Calculated properties

compound	space group	system	observed	method	remark	result
pyrite-type platinum dibismuthide	Pa-3	-	superconducting temperature 0.15 K (β), Sommerfeld coefficient 2.001 mJ/(mol K²) (by relaxation calorimetry, on a single crystal)	PBEsol with spin–orbit coupling	-	electron–phonon mass-enhancement parameter λ 0.14; Σλ_ν/λ for the three lowest phonon branches (ν = 1–3) 18 %; SC transition temperature (Tc) 0.00 K; anisotropic Tc 0.00 K; phonon-enhanced Sommerfeld coefficient 1.5 mJ/(K² mol of formula units); total DOS at the Fermi level (both spins) 0.19 per eV per atom
SnCu2La5	I4/mcm	-	-	r²SCAN	-	energy above the convex hull 22 meV/atom; atomisation energy per atom 4.18 eV per atom; density of states at the Fermi level 0.95 per eV per atom; bare Sommerfeld coefficient 17.92 mJ/(mol K²); crystallographic density Dx 6.60 g/cm^3; formation energy per atom including spin-orbit coupling -0.342 eV per atom
molybdenum-tantalum-nickel amorphous alloy (59 at.% Mo, 29 at.% Ta and 12 at.% Ni)	-	-	-	r²SCAN	a learned potential made the glass; some cells are partly ordered	vibrational entropy (300 K) 4.26 k_B per atom; ZPE 28.9 meV/atom
Co2Pt	C2/m	(100) surface, 7.7 Å film	-	PBEsol+DMFT	-	Sommerfeld coefficient γ 75.81 mJ/(mol K²)
VAg3Te4	P-43m	-	-	r²SCAN	-	linear CTE α_avg (300 K) 13.12 ×10⁻⁶ K⁻¹; Grüneisen constant γ at 300 K 0.651; heat capacity at 300 K under constant pressure 193.92 J/(mol K); entropy (298.15 K) 356.24 J/(mol K)
SrPd2SiP	I4mm	-	-	r²SCAN	-	energy above the convex hull 63 meV/atom; atomisation energy per atom 4.48 eV per atom; density of states at the Fermi level 0.41 per eV per atom; bare Sommerfeld coefficient 4.80 mJ/(mol K²); crystallographic density Dx 6.65 g/cm^3
Al3Mo8B	P422	-	-	PBEsol+DMFT	-	Sommerfeld coefficient γ 24.64 mJ/(mol K²)
Al4Zn9Ba	I4/mcm	-	-	r²SCAN	-	energy above the convex hull 28 meV/atom; atomisation energy per atom 2.27 eV per atom; density of states at the Fermi level 0.26 per eV per atom; bare Sommerfeld coefficient 8.5 mJ/(mol K²); crystallographic density Dx 5.81 g/cm^3
Pd3V2S8	P-3m1	-	-	r2SCAN+rVV10	-	heat capacity at 50 K and constant volume 77 J/(mol K); heat capacity at 100 K and constant volume 157 J/(mol K); heat capacity at 200 K and constant volume 246 J/(mol K); heat capacity at 298 K and constant volume 282 J/(mol K); heat capacity at 600 K and constant volume 312 J/(mol K); heat capacity at 1000 K and constant volume 320 J/(mol K)
MoAl	Fd-3m	-	-	PBEsol+DMFT	-	Sommerfeld coefficient γ 1.404 mJ/(mol K²)
ReVSe3Te	Pm	under biaxial strain of -3% in the (001) plane	-	PBEsol+DMFT	-	Sommerfeld coefficient γ 5.100 mJ/(mol K²)
Ga2SrP2	P6_3/mmc	-	-	GGA-PBEsol	-	entropy (298.15 K) 154.60 J/(mol K)
MgSc2P2	P4/mbm	-	-	r²SCAN	-	energy above the convex hull 129 meV/atom; atomisation energy per atom 4.53 eV per atom; density of states at the Fermi level 0.11 per eV per atom; bare Sommerfeld coefficient 1.35 mJ/(mol K²); crystallographic density Dx 3.29 g/cm^3
Al3TaN4	P63/mmc	-	-	r2SCAN, quasi-harmonic to first order, at constant pressure, with the electrons' part, if any	-	CP (r²SCAN, T = 300 K) 136.0 J/(mol K)
RuMgLaSrO6	Pc	-	-	r²SCAN	-	heat capacity at 50 K and constant volume 32 J/(mol K); heat capacity at 100 K and constant volume 85 J/(mol K); heat capacity at 200 K and constant volume 160 J/(mol K); heat capacity at 298 K and constant volume 197 J/(mol K); heat capacity at 600 K and constant volume 234 J/(mol K); heat capacity at 1000 K and constant volume 243 J/(mol K)
WMnBiO6	Cc	-	-	r2SCAN+U	-	phonon contribution to the entropy (T = 50 K) 20.7 J/(mol K); phonon contribution to the entropy (T = 100 K) 59.4 J/(mol K); phonon contribution to the entropy (T = 200 K) 135.0 J/(mol K); phonon contribution to the entropy (T = 298 K) 198.0 J/(mol K); phonon contribution to the entropy (T = 600 K) 333.9 J/(mol K); phonon contribution to the entropy (T = 1000 K) 442.8 J/(mol K)